Calculated properties

Compound  Space group  System  Method  Remark  Result  lab value
VRu4Ge3  I4/mmm  neutral V-on-Ru antisite, 32-atom cell, from the pure elements  GGA-PBEsol  -  defect formation energy -0.12 eV  -
NiGa2S4  C2  -  r²SCAN  -  average QTAIM charge of Ni 0.82 e; average QTAIM charge of Ga 1.31 e; average QTAIM charge of S -0.86 e  -
Gd2ReO5  P4/n, tetragonal  -  r²SCAN  -  cell volume per atom 13.1 Å³/atom  volume = 13.13 Å³/atom (diffraction)
tetragonal SrZrO3  -  -  r²SCAN  -  axial strain εa (%) at a volume strain of 1% 0.39; percent change in lattice parameter c per 1% change in volume 0.23  -
ZrTiIr6  R-3m  2 + 2 superlattice  BEEF-vdW  -  electronic DOS in a window of about ±0.4 eV centered on the Fermi energy 0.754 states/eV per atom  -
Tl2NiNp3O12  C2/m  -  r²SCAN  -  electron mass parallel to the b-axis 24 m_e  -
LiCu4  I4/m, tetragonal  (310) slab  r²SCAN  -  workfunction 3.96 eV  -
CdTiTeO6  P312, trigonal  -  G0W0+BSE  -  exciton binding energy (lowest direct state) 0.835 eV; E_opt (first bright exciton) 3.849 eV; index of refraction at 589 nm (excitons included) 2.123  -
Cu7Ag  Fm-3m, cubic  isolated Mn impurity  r²SCAN  it replaces Ag; with a chemical potential of 0.0 eV for the replaced atom  solution energy relative to the elemental solute -0.51 eV  -
Ag3TaTe4  P-43m, cubic  conduction electrons  r2SCAN + spin-orbit coupling  The undoped crystal's own electrons and holes change the coefficient by 10 μV/K or more up to 10¹⁸ per cm³ at 900 K, and the second set's often at heavier doping and lower temperature too. Those values hang on the gap, and on giving electrons and holes the same relaxation time. r2SCAN usually makes a gap too narrow. HSE06 gives these bands a gap of 1.75 eV  Seebeck coefficient α for a doping density of 1e+18/cm³ at 900 K -713 μV/K; Seebeck coefficient α for a doping density of 1e+19/cm³ at 900 K -535 μV/K; Seebeck coefficient α for a doping density of 1e+20/cm³ at 900 K -337 μV/K; Seebeck coefficient α for a doping density of 1e+21/cm³ at 900 K -144 μV/K  -
ZnF2·4H2O  Pca21, orthorhombic  -  r2SCAN+rVV10  -  E_hull 0.0 meV atom⁻¹; cohesive energy 3.63 eV atom⁻¹; volumetric mass density 2.42 g/cm³  density = 2.309 g/cm³
Pd3PtNi6  Cm, monoclinic  Cm-ordered, unlike-pair fraction 36%  PET-OMat-S (machine-learned potential)  -  formation energy 0.01 eV atom⁻¹  -
A15 Mo3Si  Pm-3n, cubic  -  PBEsol+DMFT  -  max. long-lived d moment (PM state) 0.000 Bohr magnetons; largest instantaneous d-shell moment m_inst 1.739 Bohr magnetons; m*/m_band 1.093  -
PTeO5  Pnma  -  r²SCAN  -  unscreened intraband plasma energy 2.51 eV; minimum Drude plasma frequency over polarization directions 0.30 eV; lowest plasmon excitation energy 2.24 eV; transparency bandwidth above the plasmon resonance 1.94 eV; solar absorptance at zero transmittance 70 %; luminous transmittance of a 10 nm thick film 96 %  -
Cu2GaBSe4  I-4, tetragonal  T = 300 K  r²SCAN  -  κL along a in a single 100 nm grain 2.6 W/m-K; κL along b in a single 100 nm grain 2.6 W/m-K; intragranular κ_lat along the c axis (grain size 100 nm) 2.5 W/m-K  -
Ru4CoPtAl6  P4/mmm, tetragonal  (001) biaxial strain, ε = +1%  WC  -  electronic DOS in a window of about ±0.4 eV centered on the Fermi energy 0.629 states/eV per atom  -
K6SbO5Br  F-43m, cubic  -  r2SCAN+rVV10  -  formation energy -1.65 eV atom⁻¹  -
a-Hf0.8Si0.2O2 on top of Si  -  -  r2SCAN with hybrid band edges  a learned potential made the glass; this method failed its lab check  electron barrier height 1.78 eV; hole barrier height 3.702 eV  -
CuC2N3  Pnma, orthorhombic  -  r²SCAN  -  longest C bond length in the first coordination shell 1.281 angstrom  -
LaYAg2Bi4  P4mm, tetragonal  -  r2SCAN+rVV10  -  electronic density of states N(EF) with SO coupling 0.30 per eV per atom  -
SrMg2Zn4  I4/mmm, tetragonal  -  r²SCAN  -  hyperbolic bandwidth 0.00 eV; avg. Im ε_inter for λ from 800 to 2500 nm 47  -
YVxAl1−xO3 (x = 0.125)  Pnma, orthorhombic  statistically disordered mixed crystal  r2SCAN+U  -  average V–O bond length 1.99 angstrom; average Al–O bond length 1.91 angstrom  -
SrTeO4  P2/c, monoclinic  (010) slab, 6.0-Å-thick slab  TASK  -  surface ionization energy 5.59 eV  -
NiPS3  R-3, rhombohedral  T = 300 K  r2SCAN+rVV10  -  median phonon group velocity (heat-carrying modes, κ_max direction) 3.2 km s⁻¹; median relaxation time τ of the heat carriers in the direction of maximum thermal conductivity 11 ps  -